First-principles data

Q: What does DFT (r2SCAN) give for the (100) facet of Ca6Ag16N (Im-3m, #229) (a half-occupied layer of Ca2Ag4 termination above 4 Ag)?
A: The electron work function is 3.40 eV.

Task: estimate the r2SCANh result for Li2Nb4O11 (R-3c, #167).
Answer: magnetic moment 0.00 Bohr magnetons per atom

Q: What does DFT (r2SCAN) give for Nb4AuSnC2 (P-6m2, #187)?
A: The principal EFG component Vzz at the Sn site is -30.0 ×10²¹ V/m² and the Sn quadrupolar asymmetry parameter ηQ is 0.00.

Task: estimate the r2SCAN+rVV10 result for amorphous ZnO–SnO2–Al2O3 (63.2 mol% ZnO, 33.2 mol% SnO2, 3.6 mol% Al2O3) (remark: a learned potential made the glass).
Answer: material density 5.91 g/cm^3

Task: estimate the DFT (PBEsol) result for W2NiPt (Cmcm, #63).
Answer: average volume per atom 14.1 Å³ per atom

Task: estimate the DFT (r2SCAN) result for BaAg2O3 (Pmmn, #59) (remark: has imaginary modes).
Answer: lowest phonon frequency ω_min (imaginary shown as negative) -227 cm⁻¹

Task: estimate the hybrid DFT (HSE06) result for AgGaO2 (I-42d, #122).
Answer: calculated Eg^dir 1.75 eV
In experiments on AgGaO2 (Pna21), the band gap is 2.19 eV (powder).

Task: estimate the r2SCAN+rVV10 result for the (112) facet of CaAuIn (Pnma, #62).
Answer: surface energy σ 1.01 J m⁻²

Task: estimate the r2SCAN+rVV10 shifted to the HSE06 gap result for Cs3Sc3NpS8 (R-3m).
Answer: static refractive index n(0) 2.15, electronic part of the relative permittivity (εel) 4.63, index of refraction at 589 nm 2.23, optical anisotropy Δn in the long-wavelength limit 0.120, Δn(589 nm) 0.150 and Vd 18

Task: estimate the HISS result for NaNb3O8 (C2/c, #15).
Answer: average volume per atom 12.0 Å³ per atom
Experimentally, NaNb3O8 (Pmmn) has a volume of 14.05 Å³/atom (diffraction).

Task: estimate the r2SCAN+U shifted to the HSE06 gap result for Mn5Fe(PO4)6 (P1, #1).
Answer: refractive index at 589 nm in a direction 27° from the b axis 2.12, 589 nm refractive index for polarization 7° off the c-axis 2.25 and principal refractive index at 589 nm (41° from a) 2.32

Q: What does PBEsol+D3(BJ) give for cinnabar (HgS) (under 0.5 GPa)?
A: The electron effective mass is 0.74 m_0.
Experiment gives HgS (sphalerite, F-43m) at ambient pressure an electron mass of 0.045 m_e.

Task: estimate the r2SCAN+rVV10 result for K3PrTb2Se6 (C2/m, #12) (remark: 4f levels left out).
Answer: energy above hull (E_hull) 3 meV per atom and D_calc 4.94 g/cm^3

Task: estimate the r2SCAN + SOC result for CoRhGa2 (P4/mmm).
Answer: orbital moment μL of Co for spins parallel to the c axis 0.037 Bohr magnetons, orbital moment μL of Rh for spins parallel to the c axis -0.004 Bohr magnetons and orbital moment μL of Rh for b-axis magnetisation -0.002 Bohr magnetons

Task: estimate the DFT (r2SCAN) result for Sc2Pd3Si5 (Ibam, #72).
Answer: average volume per atom 16.0 Å³ per atom

Q: What does r2SCAN+rVV10 give for the (101) facet of AgCuCdSiTe4 (I-4, #82) (a half-occupied layer of Cd termination above Te, from the bulk band edges)?
A: The surface electron affinity is 4.36 eV.

Q: What does r2SCAN+rVV10 give for Ba2MgIn2Sb4 (C2/m, #12)?
A: The minimum In–Sb interatomic distance is 2.85 Å, the minimum Mg–Sb interatomic distance is 3.13 Å and the minimum Ba–Sb interatomic distance is 3.44 Å.

Task: estimate the r2SCAN with HSE06 band edges result for a F(O) center in Ag2SeO3 (P2_1/c, #14) (on the 4e position, fractional coordinates 0.31, 0.22, 0.81).
Answer: unpaired-spin count for q = +1 0.00, unpaired-spin count for q = 0 1 and unpaired-spin count for q = -1 0.00

Q: What does hybrid DFT (HSE06) give for Tl2ZnSiTe4 (I-42m, #121)?
A: The calculated Eg^dir is 1.00 eV and the calculated band gap with SOC is 0.74 eV.

Task: estimate the DFT (r2SCAN) result for Fe5Al (C2/m).
Answer: distance between nearest iron atoms 2.44 Å and minimum Fe–Al interatomic distance 2.53 Å

Q: What does r2SCAN+rVV10 give for UH4I5 (I4)?
A: The principal EFG component Vzz at the H site is 3.26 ×10²¹ V/m², the H quadrupolar asymmetry parameter ηQ is 0.00, the H quadrupolar coupling constant CQ (absolute value) is 0.225 MHz and the position of the highest-frequency peak in the hydrogen NQR spectrum is 0.169 MHz.

Q: What does DFT (r2SCAN) give for the (100) facet of NbFeP (Pnma, #62) (Fe termination above P and, on the other side, Nb termination above Nb)?
A: The averaged surface energy E_surf is 2.95 J m⁻² and the mean tensile surface stress averaged over in-plane directions is 2.5 N/m.

Q: What does r2SCAN-L give for HfTi2PtAu2Al3 (Amm2) (remark: doubtful: it includes the strain energy of another functional's geometry)?
A: The formation enthalpy is -0.63 eV/atom.

Task: estimate the DFT (PBEsol) result for In4BP5 (I-4m2).
Answer: lowest q = 0 optical phonon frequency ν_opt (minus sign if imaginary) 47.75 cm⁻¹, mean κ_lat (T = 300 K) 4.566 W/mK, κL perpendicular to c at 300 K 4.983 W/mK and orientation-averaged phonon thermal conductivity at 300 K for isotopically pure material 4.573 W/mK